[r2SCAN+U] Cu4OF6 (space group P42/nmc): Cu-site Vzz = 22.4 ×10²¹ V/m², (Vxx − Vyy)/Vzz at the Cu site = 0.32, modulus of the copper nuclear quadrupole coupling e²Qq/h = 119 MHz, highest pure quadrupole resonance frequency of copper = 60.5 MHz, O-site Vzz = -0.79 ×10²¹ V/m², (Vxx − Vyy)/Vzz at the O site = 0.00
[r2SCAN] Ni4ZnSb (space group C2/m, no. 12): unscreened Drude ħω_p = 5.17 eV, minimum unscreened ħω_p over polarizations = 4.50 eV, energy of the lowest plasmon mode = 16.84 eV, plasmonic figure of merit −ε′/ε″ at 633 nm = 0.46, solar absorptance αs (opaque) = 39 %, visible transmittance T_vis at a film thickness of 10 nm = 38 %
[r2SCAN0] tetragonal sodium thiophosphate: a = 6.912 Å, lattice parameter c = 7.098 Å [lab value: a = 6.954, c = 7.088 Å (298 K, powder XRD)]
[r2SCAN] Mg3Co4Ga (space group P4/mmm) (remark: doubtful: it relaxed to a cell whose proportions differ from the given one's by over 8%; without LO-TO splitting): top zone-centre optical mode = 318 cm-1
[r2SCAN] GeSe2O6 (space group P21/c, no. 14), biaxial ε∥ = +0.5%, (100) plane: d_max from O to its first coordination shell = 1.897 Å, out-of-plane strain normal to (100) = -0.205 %
[HSE06+SOC] La3BiO4Se3 (space group Amm2): intrinsic carrier conc. (T = 900 K) = 1.5e+15 per cm³
[r2SCAN+rVV10] BaSb3 (space group C2/m), (100) surface, ending in Sb over 2 Sb: workfunction = 4.0 eV
[DD-RSH-CAM] CaSnCl4 (space group C2/m, no. 12), in the unit cell of CaSnBr4: calculated bandgap = 5.2 eV
[optB88-vdW] CrAu4 (space group C2/m, no. 12): net magnetic moment μ = 0.0 Bohr magnetons per atom
[r2SCAN] Ca2IrPtSn4 (space group Amm2, no. 38): calculated bandgap = 0.0 eV
[r2SCAN+rVV10 shifted to the HSE06 gap] zinc-blende manganese(II) telluride: static refractive index n(0) = 2.52, clamped-ion dielectric permittivity ε(∞) = 6.36, n(589 nm) = 2.74, constringence = 8.2, direct absorption onset at α = 1 μm⁻¹ = 3.11 eV, calculated absorption threshold measured from the band-gap energy = 0.32 eV [lab value: MnTe (P63/mmc): refractive index 3.26 (at 589 nm); MnTe (hexagonal, P63/mmc): electronic permittivity 11.5 (single crystal, 300 K, unpolarised light, Kramers-Kronig of IR reflectance)]
[r2SCAN+rVV10] Mg3Te2Se (space group Cc, no. 9): shortest Mg–Se bond length = 2.58 Å, shortest Mg–Te bond length = 2.77 Å
[r2SCAN] Ag2GaBO4 (space group I-4, no. 82): maximum TSM electromechanical coupling k² = 3.8 %, maximum clamped-film piezoelectric constant e31,f = 0.61 C/m2, highest figure of merit for piezoelectric energy harvesting = 3.7 GPa
[r2SCAN] Zr2Al3Si2 (space group C2/m, no. 12) (remark: metallic, and in good metals electrons carry most of the heat): B/G = 1.69, longitudinal speed of sound = 7.07 km/s, transverse acoustic velocity = 4.07 km/s, average sound speed v_avg = 4.52 km/s, θ_Debye = 526 K, κ_min = 1.3 W m⁻¹ K⁻¹
[r2SCAN+U shifted to the HSE06 gap] Ra2MnUO6 (space group Fm-3m, no. 225): static refractive index n(0) = 2.12, clamped-ion dielectric permittivity ε(∞) = 4.49, n(589 nm) = 2.19, direct absorption onset at α = 1 μm⁻¹ = 3.37 eV, calculated absorption threshold measured from the band-gap energy = 0.86 eV, direct absorption onset at α = 10 μm⁻¹ = 4.11 eV
[r2SCAN] Sr2CoFeO6 (space group I4/mmm): mean-field estimate of the ordering temperature = 959 K, asymptotic Curie temperature = 954 K, magnon bandwidth W = 350 meV